DFT results

MoSiC2 in P63mc
functional: SCAN
calculated band gap Eg: 0.00 eV

tetragonal Sc2Ba3O5Se in P4/mmm
functional: HSE06
calculated band gap Eg: 3.44 eV

3R-molybdenum ditelluride
functional: r2SCAN+rVV10
calculated band gap Eg: 0.91 eV
measured: MoTe2 (2H, P63/mmc): band gap 1.0 eV (bulk, indirect)

orthorhombic strontium tetraborate (SrB4O7) in Pmn2_1
functional: HSEsol
calculated band gap Eg: 9.19 eV
measured: optical gap 10.33 eV (orthorhombic Pmn21, optical absorption edge)

orthorhombic Al3Te3I in Pnma
functional: HSE06
calculated band gap Eg: 2.54 eV

rhombohedral RbZr2As3O12 in R-3c
functional: r2SCAN
calculated band gap Eg: 5.22 eV

monoclinic SnMn4O8 in C2/m
functional: HSE06
calculated band gap Eg: 3.04 eV

orthorhombic InCoCsF6 in Imma
functional: HSE06
calculated band gap Eg: 3.72 eV

rhombohedral YRbSe2 in R-3m
functional: TASK
calculated band gap Eg: 3.31 eV

rutile-type iridium oxide, ε_[001] = +1.5%, uniaxial
functional: r2SCAN
calculated band gap Eg: 0.00 eV
measured: unstrained IrO2 (rutile, P42/mnm): band gap 0 eV (metallic, no gap)

monoclinic SrMo2O12As2 in P2_1/c
functional: HSE06
calculated band gap Eg: 4.34 eV

tetragonal Sc2La2Ge2C in I4/mmm
functional: HSE06
calculated band gap Eg: 0.00 eV

rhombohedral indium gallium zinc oxide (ZnInGaO4) in R3m
functional: GW (G₀W₀@r2SCAN)
calculated band gap Eg: 3.48 eV
measured: ZnInGaO4 (R-3m): band gap 3.27 eV (powder, optical gap)

orthorhombic ZrCs2Te3 in Cmcm
functional: r2SCAN+rVV10
calculated band gap Eg: 0.98 eV

monoclinic Rb2AsSnH in P2_1/m
functional: r2SCAN
calculated band gap Eg: 0.77 eV

triclinic SnAl23B8N32 in P1
functional: r2SCAN
calculated band gap Eg: 1.41 eV

monoclinic AgAu4Zr in C2/m
functional: HSE06
calculated band gap Eg: 0.00 eV

monoclinic BiCsGeS4 in P2_1/c, structure from r2SCAN with the rVV10 vdW correction
functional: G₀W₀@HSE06
calculated band gap Eg: 3.11 eV
measured: BiCsGeS4 (monoclinic): band gap 2.28 eV

cadmoselite (cadmium selenide)
functional: PBE0
calculated band gap Eg: 2.13 eV
measured: band gap 1.7 eV (300 K)

trigonal ScLi3As2 in P-3m1
functional: optB88-vdW
calculated band gap Eg: 0.00 eV

orthorhombic Cu2SiO3 in Cmc2_1
functional: r2SCAN
remark: doubtful
calculated band gap Eg: 1.61 eV

hexagonal Bi3TeO9B in P6_3
functional: revTPSS
calculated band gap Eg: 2.89 eV

cubic sodium hexafluoroscandate (Na3ScF6) in Ia-3
functional: HSE06
calculated band gap Eg: 8.80 eV

calcite-type cobalt carbonate
functional: HSEsol
calculated band gap Eg: 4.14 eV

orthorhombic carbon dioxide (CO2) in Pbcn, under 8 GPa
functional: optB88-vdW
calculated band gap Eg: 6.94 eV

monoclinic ordered Al1.25Ga0.75NAs in Cm
functional: HSE06
calculated band gap Eg: 0.00 eV

monoclinic CdAsO2Cl in P2_1/m
functional: PBEsol
calculated band gap Eg: 2.63 eV

cubic ordered CaTe0.25S0.75 in Pm-3m
functional: HSE06
calculated band gap Eg: 3.03 eV

hexagonal U5Ge4 in P6_3/mcm
functional: r2SCAN
calculated band gap Eg: 0.00 eV

Mg4ZnSe5 in R3m
functional: DD-r2SCANH with spin-orbit coupling
calculated band gap Eg: 3.72 eV

orthorhombic Ni5Ge in Cmmm
functional: PBEsol+SOC
calculated band gap Eg: 0.00 eV

tetragonal ordered In0.8Al0.2Sb in I-4m2, strained +2.25% in shear between [110] and [001]
functional: HSE06
calculated band gap Eg: 0.54 eV